Computed values

| compound | space group | case | theory | volume [Å³ per atom] | measured |
|---|---|---|---|---|---|
| tetragonal ZrCr5Ga2 | P-4m2 | - | SOGGA11 | 14 | - |
| hexagonal Cs3Rh2F9 | P63/mmc | - | r2SCAN | 20 | - |
| monoclinic Sr2Ni2SnSi3 | Cm | +1.5% uniaxial strain along [100] | MACE-MPA-0 (machine-learned potential) | 20 | - |
| triclinic Li2C2N2SeS | P1 | - | r2SCAN | 22 | - |
| tetragonal Lu2NbPO8 | P-42m | - | PBEsol | 11 | - |
| LaRu2Si2N | I4/mmm | +1.5% uniaxial strain along [110] | PET-OMat-S (machine-learned potential) | 16 | - |
| rhombohedral Ba2Mg3Ge | R-3m | - | r2SCAN | 30 | - |
| rhombohedral Rb2Li2PuO6 | R-3m | - | r2SCAN | 16 | - |
| rhombohedral BaMg2As2O8 | R-3 | - | PBEsol | 13 | - |
| orthorhombic CuSb | Pmma | - | r2SCAN | 21 | - |
| rhombohedral potassium azide | R-3m | - | HSE06 | 21 | KN3 (I4/mcm): volume 16.62 Å³/atom (diffraction) |
| tetragonal Ba2MgAu4Sb3 | P-4m2 | - | r2SCAN+rVV10 | 26 | - |